First-principles data

| formula | space group | system | theory | remark | result | experiment |
|---|---|---|---|---|---|---|
| La8Rh3Ru2 | C2/m | - | DFT-r2SCAN | - | plasma frequency 2.38 eV; square root of the mean-square Fermi velocity 3.34 ×10⁵ m/s; resistivity–mean free path product (ρλ) 31.0 ×10⁻¹⁶ Ω m²; minimum plasma frequency 2.32 eV; max. plasma freq. 2.44 eV; figure of merit ρλ along the optimal transport axis 29.7 ×10⁻¹⁶ Ω m² | - |
| AlSc3Te6 | Cmc21 | - | r2SCAN+rVV10 | - | average net Bader charge per Sc atom 1.68 e; average net Bader charge per Al atom 1.99 e; average net Bader charge per Te atom -1.17 e | - |
| LaPd5Y4 | P4/mmm | - | DFT-r2SCAN | - | Im ε_inter at ħω = 0.5 eV 56; Im ε_inter at ħω = 0.75 eV 14; Im ε_inter at ħω = 1 eV 7.7; Im ε_inter at ħω = 1.25 eV 10; Im ε_inter at ħω = 1.5 eV 15; Im ε_inter at ħω = 2 eV 11 | - |
| BaGaH5 | P21 | electrons | HSE06 + SOC | - | peak τ-scaled power factor σS²/τ at 300 K 8.7 ×10¹⁰ W/(m K² s); peak τ-scaled power factor σS²/τ at 600 K 20 ×10¹⁰ W/(m K² s); peak τ-scaled power factor σS²/τ at 900 K 33 ×10¹⁰ W/(m K² s) | - |
| Ba3BO4F | I4/mcm | - | DFT-r2SCAN | - | volume per atom 15.2 Å³ per atom | - |
| Ag3AmF7 | Cm | - | DFT-r2SCAN | - | Ag 4d PDOS per atom integrated over occupied states 9.9; silver 4d band centre (filled states only, valence band top at zero) -0.94 eV; Am 6d PDOS per atom integrated over occupied states 1.1; americium 6d band centre (filled states only, valence band top at zero) -4.93 eV; Am 5f PDOS per atom integrated over occupied states 5.7; americium 5f band centre (filled states only, valence band top at zero) -1.68 eV | - |
| LiTaO3 | P4/mbm | - | rVV10 | - | E − E(Cmcm) -108.2 meV/atom | - |
| AsBi2SSr6 | P21/c | - | r2SCAN+rVV10 | - | Vzz(Bi) -14.9 ×10²¹ V/m²; electric field gradient asymmetry η at the bismuth nucleus 0.54; magnitude of CQ(Bi) 152 MHz; highest Bi NQR frequency 24.7 MHz; Vzz(As) -5.36 ×10²¹ V/m²; electric field gradient asymmetry η at the arsenic nucleus 0.83 | - |
| CuAlO(AsO4) | P21/m | - | r2SCAN+U+rVV10 | - | area-normalized exfoliation energy 30.1 meV/Å^2; exfoliation energy without dispersion correction 14.5 meV/Å^2 | - |
| Ag2CdSe2SiTe2 | C2 | - | r2SCAN + SOC | The undoped crystal's own electrons and holes change the coefficient by 10 μV/K or more up to 10¹⁹ per cm³ at 900 K, and the second set's often at heavier doping and lower temperature too. Those values hang on the gap, and on giving electrons and holes the same relaxation time. r2SCAN usually makes a gap too narrow. HSE06 gives these bands a gap of 1.18 eV | intrinsic thermopower at 600 K with a scattering rate proportional to the density of states -612 μV K⁻¹; intrinsic thermopower at 900 K with a scattering rate proportional to the density of states -394 μV K⁻¹ | - |
| Zn0.25Cd0.75S0.75Se0.25/ZnS0.125Se0.5Te0.375 heterostructure grown on InP(001) | - | - | HSE06 + SOC | - | conduction band offset Ec(ZnS0.125Se0.5Te0.375) − Ec(Zn0.25Cd0.75S0.75Se0.25) 0.587 eV; valence band offset Ev(Zn0.25Cd0.75S0.75Se0.25) − Ev(ZnS0.125Se0.5Te0.375) -0.845 eV; theoretical band gap of Zn0.25Cd0.75S0.75Se0.25 1.989 eV; theoretical band gap of ZnS0.125Se0.5Te0.375 1.731 eV | - |
| strontium yttrate | Cmcm | - | DFT-r2SCAN | without LO-TO splitting | top zone-centre optical mode 602 1/cm | - |
| iron trigallide | P42/mnm | - | DFT-PBE | - | volume per atom 16.1 Å³ per atom | volume 16.12 Å³/atom (diffraction) |
| SrMnGa2Ge | P4/mmm | - | r2SCAN + SOC | - | magnetocrystalline anisotropy constant 0.088 MJ/m³; E_MAE 0.058 meV per magnetic atom | - |
| Ni5Pt | P4/mmm | - | r2SCAN + SOC | - | spin magnetisation 0.69 T | - |
| Ba2O5ScY | Cmc21 | - | DFT-r2SCAN | - | Ba 5p PDOS per atom integrated over occupied states 5.9; barium 5p band centre (filled states only, valence band top at zero) -10.51 eV; Y 4d PDOS per atom integrated over occupied states 1.3; yttrium 4d band centre (filled states only, valence band top at zero) -1.74 eV; Sc 3d PDOS per atom integrated over occupied states 1.3; scandium 3d band centre (filled states only, valence band top at zero) -1.90 eV | - |
| Fe4YZn | F-43m | - | DFT-r2SCAN | - | volume-normalized absorption cross section of a small nanosphere in water (400–700 nm) 17 μm²/μm³; volume-normalized absorption cross section of a small nanosphere in water (700–1350 nm) 4.6 μm²/μm³ | - |
| samsonite (Ag4MnS6Sb2) | - | - | DFT-r2SCAN | - | average vibrational frequency of the silver atoms 70 1/cm; average vibrational frequency of the manganese atoms 128 1/cm; average vibrational frequency of the antimony atoms 118 1/cm; average vibrational frequency of the sulfur atoms 228 1/cm | - |
| Cu2MgSe3SiTe | Cm | - | DFT-r2SCAN | signs depend on the cell's orientation | second-order nonlinear coefficient d31 38.6 pm/V; second-order nonlinear coefficient d32 -21.2 pm/V; second-order nonlinear coefficient d33 14.6 pm/V; second-order nonlinear coefficient d13 12.2 pm/V; second-order nonlinear coefficient d12 8.44 pm/V; second-order nonlinear coefficient d11 6.79 pm/V | - |
| As4Se8Si | F-43m | - | r2SCAN+rVV10 | - | C11 47.7 GPa; C12 37.6 GPa; C44 10.8 GPa | - |
| Fe2KP2 | I4/mmm | - | DFT-r2SCAN | - | volumetric mass density 3.61 g/cc; energy relative to the most stable decomposition products -53 meV/atom; cohesion energy 3.89 eV atom⁻¹ | - |
| Na2CuBe2O4 | C2/m | - | r2SCAN shifted to the HSE06 gap | - | static index of refraction (electronic only) 1.68; electronic contribution to the dielectric constant 2.84; refractive index n (λ = 589 nm) 1.72; static electronic birefringence 0.146; birefringence at 589 nm 0.182; Abbe number (νd) 25 | - |
| Ag2KPSSe3 | Cm | - | r2SCAN+rVV10 | - | ΔEf -0.49 eV atom⁻¹ | - |
| (10-11) AlB2-type holmium diboride surface | - | terminated by B over Ho | DFT-r2SCAN | - | perpendicular relaxation of the outermost boron atoms away from the slab's central plane -0.30 Å | - |
| largely disordered AlHf deposited on a-ZrO2, with 7 interfacial O atoms per nm² | - | - | r2SCAN with HSE06 band edges | a learned potential made the glass; doubtful | p-SBH 4.29 eV | - |
| TiNi6Al | P4/mmm | - | DFT-r2SCAN | - | unscreened free-carrier plasma energy ħω_p 3.05 eV; lowest of the three principal unscreened plasma energies 2.80 eV; lowest volume plasmon energy Ep 13.51 eV; −ε1/ε2 at 633 nm 0.33; αs (opaque sample) 36 %; VLT (10 nm film) 15 % | - |
| NiSiAsP2 | Cm | - | DFT-r2SCAN | - | average net Bader charge per Ni atom 0.06 e; average net Bader charge per Si atom 1.43 e; average net Bader charge per As atom 0.07 e; average net Bader charge per P atom -0.78 e | - |
| triniobium germanide | I-4 | - | DFT-r2SCAN | - | Nb 4d PDOS per atom integrated over occupied states 4.2; occupied Nb 4d band center relative to the Fermi level -2.01 eV; Ge 4s PDOS per atom integrated over occupied states 1.2; occupied Ge 4s band center relative to the Fermi level -9.50 eV; Ge 4p PDOS per atom integrated over occupied states 2.9; occupied Ge 4p band center relative to the Fermi level -3.45 eV | - |
| FeO | C2/c | at 300 K | r2SCAN+U | - | median mean free path of heat carriers 19 nm; median speed of heat-carrying phonons 3.1 km/s; median heat-carrier lifetime 5.2 ps | - |
| IrRh3Al12 | Imm2 | - | SevenNet-0 (machine-learned potential) | - | volume per atom 15.6 Å³ per atom | - |
| Ba2In4PdPt3 | P-4m2 | - | DFT-r2SCAN | - | Im ε_inter at ħω = 3 eV 7.9; Im ε_inter at ħω = 5 eV 5.3 | - |
| Ga0.8125Al0.1875N/AlN heterostructure grown on Al0.5625Ga0.4375N(10−10) | - | - | HSE06 + SOC | - | conduction band offset Ec(AlN) − Ec(Al0.1875Ga0.8125N) 1.01 eV; theoretical band gap of Ga0.8125Al0.1875N 3.75 eV; theoretical band gap of AlN 5.50 eV | - |